DFT results

compound & symmetry & case & functional & result & measured \\
\hline
BaAu2 & P6/mmm & +1% biaxial strain in the (10-10) plane & r2SCAN meta-GGA & volume 28.7 Å³/atom & unstrained BaAu2 (P6/mmm): volume = 27.44 Å³/atom (diffraction) \\
Mn$_{4}$O$_{5}$(OH)$_{3}$ & P1, no. 1 & - & r2SCAN+U & density 4.30 g/cm³ & - \\
ordered In$_{0.5}$Ga$_{0.5}$S & R3m, no. 160 & freestanding sheet, 4 monolayers & r2SCAN+rVV10 & cleavage energy 0.29 J/m2 & - \\
LiBaP & P$\bar{6}$m2, no. 187 & - & r2SCAN+rVV10 & density 3.87 g/cm³; energy above competing phases 38 meV/atom; cohesive energy 3.54 eV/atom & - \\
NbO2(ClO2) & C2 & - & r2SCAN, of the electrons alone, at long wavelengths & birefringence 0.443; refractive index 2.023 & - \\
ordered In$_{0.5}$Al$_{0.5}$N & R3m, no. 160 & (0001) biaxial strain, ε = -1% & DFT (PBEsol) & calculated band gap 0.78 eV & In0.5Al0.5N (alloy, wurtzite, P63mc): optical gap = 2.56 eV (film, sputtered on sapphire, degenerate n-type 10^20-10^21 cm-3, Burstein-Moss shifted) \\
cubic strontium difluoride & - & - & SCAN & calculated smallest direct gap 7.671 eV & - \\
barium fluorozirconate & Cmme, no. 67 & - & r2SCAN+rVV10 & density 4.86 g/cm³; energy above competing phases 16 meV/atom; cohesive energy 5.90 eV/atom & - \\
LiGeSbTe3 & Cm & - & HSE06 hybrid DFT & calculated least direct gap 0.39 eV & - \\
InTeI & P2$_{1}$/c, no. 14 & - & r2SCAN+rVV10 & static dielectric constant 10.4 & - \\
Ag$_{2}$BaSiTe$_{4}$ & I222, no. 23 & - & r2SCAN meta-GGA & volume 32.3 Å³/atom & - \\
CsCl-type MgLa & - & uniaxial [001] strain of +2%, laterally clamped & r2SCAN meta-GGA & resistivity at 300 K 64.4 μΩ cm & - \\
Zr$_{6}$MoSb$_{2}$ & P$\bar{6}$2m, no. 189 & - & r2SCAN meta-GGA & formation energy -0.50 eV/atom & - \\
rutile ZnF2 & P42/mnm & at 3 GPa & PET-MAD-S 1.6 (machine-learned potential) & mean lattice thermal conductivity at 300 K 5.864 W/(m K); lattice thermal conductivity across the c axis at 300 K 5.314 W/(m K); lattice thermal conductivity along the c axis at 300 K 6.963 W/(m K); mean lattice thermal conductivity at 300 K with a single isotope of each element 5.910 W/(m K) & - \\
perchlorate of potash & P2$_{1}$/m, no. 11 & - & DFT (PBE) & volume 16.7 Å³/atom & KClO4 (Pnma): volume = 14.80 Å³/atom (120 K, diffraction) \\
LiHfIrSn & P4mm, no. 99 & - & r2SCAN meta-GGA & magnetic moment 0.00 μB/atom & - \\
SnF3 & Fm-3m & - & HSE06 hybrid DFT & calculated band gap 4.06 eV & - \\
La$_{2}$PSe & P4/mmm, no. 123 & - & DFT (PBEsol) & volume 26.9 Å³/atom & - \\
ThSn$_{2}$O$_{4}$ & I4/mmm, no. 139 & - & r2SCAN meta-GGA & electron effective mass 0.32 m_e & - \\
Cs3Mo2F9 & P63/mmc & - & r2SCAN+U & magnetic moment 0.00 μB/atom & - \\
RbNbOI$_{4}$ & C2, no. 5 & - & r2SCAN meta-GGA & electron effective mass 1.77 m_e & - \\
LiInMo$_{4}$S$_{8}$ & F$\bar{4}$3m, no. 216 & - & r2SCAN meta-GGA & calculated band gap 1.16 eV & - \\
antifluorite dilithium selenide & - & (111) biaxial strain, ε = -2% & DFT (PBEsol) & lowest optical phonon at the zone centre (negative if imaginary) 288.5 cm⁻¹; mean lattice thermal conductivity at 300 K 12.98 W/(m K); lattice thermal conductivity across the c axis at 300 K 13.15 W/(m K); lattice thermal conductivity along the c axis at 300 K 12.63 W/(m K); mean lattice thermal conductivity at 300 K with a single isotope of each element 14.37 W/(m K) & - \\
KYP$_{2}$O$_{6}$ & P$\bar{3}$1c, no. 163 & - & r2SCAN meta-GGA & density 3.16 g/cm³; energy above competing phases 52 meV/atom; cohesive energy 5.69 eV/atom & - \\